DFT results

half-Heusler VFeSb, at 2 GPa / DFT-PBEsol / mean atomic volume: 15.4 A^3/atom
rock-salt NbC (Fm-3m) / DFT-PBE / mean atomic volume: 11.3 A^3/atom; vs lab value: volume = 11.16 Å³/atom (diffraction)